Task: estimate the r2SCAN result for SnTi2 (No. 62).
Answer: magnetic moment 0.00 μB per atom

Q: What does r2SCAN+U give for Co(SO4)F (P-1)?
A: The field gradient Vzz (S) is 1.37 ×10²¹ V/m², the field gradient's asymmetry (S) is 0.49, the quadrupole coupling size (S) is 2.30 MHz, the highest NQR line (S) is 1.19 MHz, the field gradient Vzz (F) is 12.9 ×10²¹ V/m² and the field gradient's asymmetry (F) is 0.50.

Q: What does r2SCAN give for As4Ir3La2Mg (No. 115)?
A: The states at Fermi level with spin-orbit coupling is 0.35 per eV per atom.

Q: What does r2SCAN+rVV10 give for C8H6CdClN3O3S (No. 4)?
A: The mean Bader basin volume (Cl) is 30.9 Å³.

Task: estimate the r2SCAN+rVV10 result for Cr(NH3)4O(OH)·2H2O (No. 8).
Answer: largest atomic moment 2.23 μB, magnetisation 0.00 T and lead of parallel spins over the best other order -145 meV per magnetic atom

Task: estimate the DD-RSH-CAM result for O_i in Ba4O10Ti3 (No. 42).
Answer: transition level above valence band (+3/+2) 0.68 eV, transition level below conduction band (+3/+2) 4.29 eV, transition level above valence band (+2/0) 1.01 eV, transition level below conduction band (+2/0) 3.96 eV, transition level above valence band (0/-2) 3.09 eV and transition level below conduction band (0/-2) 1.88 eV

Q: What does r2SCAN+U and HSE06 give for NiO3Pt (No. 148)?
A: The highest polar longitudinal frequency is 670 cm-1.

Q: What does r2SCAN give for SrSn(AsO4)2 (P-3)?
A: The elastic constant (C15) is 2.0 GPa.

Task: estimate the strained cells' stresses (r2SCAN) result for LiZrNiIn (F-43m) (temperature: 600, bands: hse06, carriers: holes, doping: 19).
Answer: longitudinal modulus, as AMSET was given it 212 GPa

Q: What does r2SCAN shifted to the HSE06 gap give for O6Pb2Pt (No. 58)?
A: The refractive index at 589 nm (along a) is 2.70, the refractive index at 589 nm (along b) is 3.39 and the refractive index at 589 nm (along c) is 2.86.

Q: What does r2SCAN give for TiN (R3m)?
A: The shear modulus is 196 GPa, the Young's modulus is 480 GPa, the Poisson ratio is 0.22, the density is 5.35 g/cm³, the hydrostatic bulk modulus is 288 GPa and the universal anisotropy index is 0.17.
Experiment gives TiN (Fm-3m) a shear modulus of 173 GPa (Brillouin scattering), a Young's modulus of 450 GPa (298 K), a Poisson's ratio of 0.22, a density of 5.43 g/cm³ (theoretical density) and a bulk modulus of 282 GPa (powder, radial X-ray diffraction in a diamond-anvil cell at 54.7 degrees).

Task: estimate the r2SCAN result for the 193Ir Mössbauer effect in IrO6PdSb (No. 163).
Answer: isomer shift against Ir metal (Ir) -0.32 mm/s